{"compound": "Ru2NiAl3", "space_group": "P-3m1", "system": "+1.5% biaxial strain in the (0001) plane", "method": "DFT (r2SCAN)", "lowest optical phonon frequency at Γ (imaginary shown as negative) [cm⁻¹]": 186.1}
{"compound": "Hf4AsGaN2", "space_group": "P-6m2", "method": "PET-MAD-S 1.6 (machine-learned potential)", "lowest optical phonon frequency at Γ (imaginary shown as negative) [cm⁻¹]": 69.66}
{"compound": "Ti2MoS5Se", "space_group": "Cm", "method": "r2SCAN+D3(BJ)", "lowest optical phonon frequency at Γ (imaginary shown as negative) [cm⁻¹]": 90.52}
{"compound": "PtSBr2", "space_group": "P21/m", "system": "-1% biaxial strain in the (100) plane", "method": "r2SCAN+rVV10", "lowest optical phonon frequency at Γ (imaginary shown as negative) [cm⁻¹]": 35.74}
{"compound": "Ag3Sb11", "space_group": "Cm", "method": "PET-OMat-S (machine-learned potential)", "lowest optical phonon frequency at Γ (imaginary shown as negative) [cm⁻¹]": 20.42}
{"compound": "Bi3AsSe3Te3", "space_group": "R3m", "method": "r2SCAN+D3(BJ)", "lowest optical phonon frequency at Γ (imaginary shown as negative) [cm⁻¹]": 14.57}
{"compound": "EuC2", "space_group": "I4/mmm", "method": "HSE12", "lowest optical phonon frequency at Γ (imaginary shown as negative) [cm⁻¹]": 181.8}
{"compound": "Hg3Se2Te", "space_group": "P3m1", "method": "DFT (r2SCAN)", "lowest optical phonon frequency at Γ (imaginary shown as negative) [cm⁻¹]": 14.15}
{"compound": "HfMoSe2Te2", "space_group": "P-3m1", "system": "on the lattice of HfZrSe2Te2", "method": "r2SCAN+rVV10", "lowest optical phonon frequency at Γ (imaginary shown as negative) [cm⁻¹]": 18.61}
{"compound": "Ni3Pd", "space_group": "Pm-3m", "system": "on the lattice of Ni3Fe", "method": "MACE-MPA-0 (machine-learned potential)", "lowest optical phonon frequency at Γ (imaginary shown as negative) [cm⁻¹]": 182.7}
{"compound": "Zr3S2Se4", "space_group": "P-3m1", "system": "+2% biaxial strain in the (0001) plane", "method": "rVV10", "lowest optical phonon frequency at Γ (imaginary shown as negative) [cm⁻¹]": 20.66}
{"compound": "Ba2C2Te", "space_group": "C2/m", "method": "DFT (PBEsol)", "lowest optical phonon frequency at Γ (imaginary shown as negative) [cm⁻¹]": 63.36}
{"compound": "ordered HgS0.4Se0.6", "space_group": "R3m", "system": "on the lattice of Cd5S2Se3", "method": "PET-OMAD-S (machine-learned potential)", "lowest optical phonon frequency at Γ (imaginary shown as negative) [cm⁻¹]": 12.71}
{"compound": "double perovskite Ba2LuSbO6", "method": "DFT (r2SCAN)", "lowest optical phonon frequency at Γ (imaginary shown as negative) [cm⁻¹]": 70.87, "mean electronic dielectric constant ε_∞": 4.025, "directionally averaged long-wavelength refractive index": 2.006, "birefringence (n_e − n_o)": 0.000}
{"compound": "Hf5W", "space_group": "P4/mmm", "method": "PET-OMat-S (machine-learned potential)", "lowest optical phonon frequency at Γ (imaginary shown as negative) [cm⁻¹]": 51.66}
{"compound": "SiSe2", "space_group": "I-42d", "system": "+1.2% biaxial strain in the (001) plane", "method": "DFT (PBEsol)", "lowest optical phonon frequency at Γ (imaginary shown as negative) [cm⁻¹]": 64.42, "mean phonon thermal conductivity κ_ph at a temperature of 300 K [W m-1 K-1]": 4.711, "basal-plane (⊥ c) lattice thermal conductivity at T = 300 K [W m-1 K-1]": 4.486, "lattice contribution to the c-axis thermal conductivity at 300 K [W m-1 K-1]": 5.161, "Tr(κ_L)/3 at 300 K with zero isotopic mass variance [W m-1 K-1]": 4.902}
{"compound": "PtAu2Al", "space_group": "I-4m2", "method": "MACE-MPA-0 (machine-learned potential)", "lowest optical phonon frequency at Γ (imaginary shown as negative) [cm⁻¹]": 37.14}
{"compound": "ordered In0.5Al0.5P", "space_group": "I-42d", "method": "hybrid DFT (HSE06)", "lowest optical phonon frequency at Γ (imaginary shown as negative) [cm⁻¹]": 87.08}
{"compound": "α-Mg3Sb2", "system": "+1.5% uniaxial strain along [0001]", "method": "DFT (r2SCAN)", "lowest optical phonon frequency at Γ (imaginary shown as negative) [cm⁻¹]": 76.45, "mean phonon thermal conductivity κ_ph at a temperature of 300 K [W m-1 K-1]": 1.244, "basal-plane (⊥ c) lattice thermal conductivity at T = 300 K [W m-1 K-1]": 1.175, "Tr(κ_L)/3 at 300 K with zero isotopic mass variance [W m-1 K-1]": 1.254, "experiment": "unstrained Mg3Sb2 (P-3m1): thermal conductivity 2.08 W/(m K) (295 K), thermal conductivity 1.55 W/(m K) (single crystal, in the basal plane, steady state below 300 K)"}
{"compound": "SrZn3", "space_group": "R-3m", "method": "PET-OMat-S (machine-learned potential)", "lowest optical phonon frequency at Γ (imaginary shown as negative) [cm⁻¹]": 60.65}
{"compound": "Ba2AgP", "space_group": "R-3m", "method": "hybrid DFT (HSE06)", "lowest optical phonon frequency at Γ (imaginary shown as negative) [cm⁻¹]": 48.74}
{"compound": "omega-Fe", "space_group": "P6/mmm", "method": "hybrid DFT (HSE06)", "lowest optical phonon frequency at Γ (imaginary shown as negative) [cm⁻¹]": -36.30}
{"compound": "InAl4SbAs4", "space_group": "R3m", "system": "+0.5% biaxial strain in the (11-20) plane", "method": "PET-OMAD-S (machine-learned potential)", "lowest optical phonon frequency at Γ (imaginary shown as negative) [cm⁻¹]": 36.04}
{"compound": "O1-NiO2", "space_group": "P-3m1", "system": "+1.6% uniaxial strain along [1-100]", "method": "r2SCAN+D3(BJ)", "lowest optical phonon frequency at Γ (imaginary shown as negative) [cm⁻¹]": 523.4}